Computed values

| crystal | symmetry | functional | phonon entropy at 50 K [J/(mol K)] | phonon entropy at 100 K [J/(mol K)] | phonon entropy at 200 K [J/(mol K)] | phonon entropy at 298 K [J/(mol K)] | phonon entropy at 600 K [J/(mol K)] | phonon entropy at 1000 K [J/(mol K)] | experiment |
|---|---|---|---|---|---|---|---|---|---|
| orthorhombic Cs2 H4 Mg1 | Pnma | r2SCAN | 43.4 | 86.1 | 145.6 | 189.0 | 283.5 | 364.0 | - |
| rhombohedral ordered Mg$_{0.8}$Zn$_{0.2}$Se | R3m | r2SCAN+rVV10 | 8.6 | 23.4 | 48.4 | 66.0 | 99.4 | 124.6 | - |
| demicheleite-(Cl) (BiSCl) | Pnma | r2SCAN+rVV10 | 20.1 | 47.4 | 88.2 | 115.8 | 166.5 | 204.3 | standard entropy 126.8 J/(mol K) (298 K, from decomposition pressure functions) |
| O3-NaVS2 | R-3m | r2SCAN | 6.0 | 28.8 | 76.4 | 110.8 | 177.2 | 227.6 | - |
| hexagonal B1 Fe6 Si2 | P-62m | r2SCAN | 8.1 | 44.1 | 131.4 | 201.6 | 345.6 | 457.2 | - |
| Li4(OH)3Br | P21/m | r2SCAN | 18 | 51 | 120 | 184 | 328 | 449 | - |
| K3Ho(PO4)2 | P21/m | r2SCAN | 24 | 88 | 207 | 300 | 497 | 664 | - |
| DyCuOSe | P4/nmm | r2SCAN | 18.8 | 51.6 | 100.8 | 134.8 | 200.4 | 250.4 | - |
| tetragonal F5 Na1 O1 Rb2 V1 | I4mm | r2SCAN+U | 27 | 90 | 200 | 281 | 442 | 566 | - |
| La2ZrO5 | Pnma | r2SCAN | 17.6 | 54.4 | 129.6 | 190.4 | 316.0 | 414.4 | - |
| hexagonal Ca6 Fe1 N5 | P6$_{3}$/mcm | r2SCAN | 14 | 65 | 180 | 272 | 462 | 610 | - |
| FeB-type YNi | Pnma | r2SCAN | 9.0 | 29.0 | 58.6 | 77.6 | 111.8 | 137.2 | - |
| half-Heusler TiPtGe | F-43m | r2SCAN | 7.2 | 27.0 | 64.5 | 90.9 | 141.0 | 178.8 | - |
| SrSi(BO3)2 | R-3 | r2SCAN | 7 | 28 | 79 | 129 | 254 | 366 | - |
| tetragonal ordered Hf$_{0.75}$Zr$_{0.25}$O$_{2}$ | I-42m | r2SCAN | 5.1 | 16.8 | 40.5 | 60.9 | 105.6 | 141.9 | - |
| tetragonal Mo2 O8 Pr1 Tl1 | P4/nnc | r2SCAN | 47 | 113 | 226 | 311 | 490 | 634 | - |
| MnO2 | P42/m | r2SCAN+U | 1.5 | 6.0 | 21.9 | 39.0 | 81.3 | 117.0 | MnO2 (P42/mnm): standard entropy 53.1 J/(mol K) (298.15 K, evaluated compilation) |
| trigonal Ag1 Au1 F6 Ni1 | P-31c | r2SCAN+U | 33.3 | 89.1 | 189.9 | 265.5 | 412.2 | 524.7 | - |
| tetragonal Ni1 O4 Pr2 | P4$_{2}$/ncm | r2SCAN+U | 12.6 | 44.8 | 112.0 | 165.9 | 275.8 | 361.9 | - |
| Ba2ZnSb2 | Ibam | r2SCAN+rVV10 | 42.5 | 105.0 | 183.5 | 232.0 | 318.0 | 381.5 | - |
| tetragonal BaNi2As2 | I4/mmm | r2SCAN | 30.0 | 77.5 | 148.0 | 194.5 | 279.5 | 342.5 | - |
| orthorhombic In2 Se4 Sr1 | Cccm | r2SCAN+rVV10 | 48.3 | 120.4 | 223.3 | 289.1 | 408.8 | 497.0 | - |
| LaCeN2 | R-3m | r2SCAN | 9.2 | 34.4 | 82.4 | 117.2 | 183.6 | 234.0 | - |
| monoclinic F4 K1 Mn1 | P2$_{1}$/c | r2SCAN+U | 14.4 | 48.6 | 112.8 | 160.8 | 256.2 | 330.6 | - |